With DD-r²SCANH with spin-orbit coupling, we obtain for c-Na<sub>3</sub>PSe<sub>4</sub> a computed bandgap of 2.61 eV.
Calculations on NaInTe<sub>2</sub> (I4/mcm) with DD-r²SCANH with spin-orbit coupling yield a computed bandgap of 1.46 eV.
With PBE0@PBE, we obtain for rock salt CaS ([001] axis strained uniaxially by -1%) a computed bandgap of 4.15 eV. Experimentally, unstrained CaS (Fm-3m) has a band gap of 4.5 eV.
With revPBE, we obtain for rock salt BaS a computed bandgap of 2.34 eV. Measurements on it find a band gap of 3.8 eV (rock salt).
With HSE06@PBE, we obtain for Cd4SSeTe2 (Pm) (at 1 GPa) a computed bandgap of 1.05 eV.
With HSE, we obtain for KIF<sub>6</sub> (R-3) a computed bandgap of 5.04 eV.
Calculations on YInTe3 (R3m) with optB86b-vdW yield a computed bandgap of 0.46 eV.
Calculations on Nb3Al5 (Pmmm) with GGA-PBE yield a computed bandgap of 0.00 eV.
With r²SCAN, we obtain for antifluorite Li<sub>2</sub>Po a computed bandgap of 2.56 eV.
Calculations on BeF2 (I-42d) with HSE yield a computed bandgap of 10.42 eV.
Calculations on BaNiF<sub>5</sub> (P4/mmm) with r²SCAN+U yield a computed bandgap of 1.42 eV.
With PBE+D3(BJ), we obtain for smithsonite (ZnCO<sub>3</sub>) (R-3c) a computed bandgap of 3.74 eV.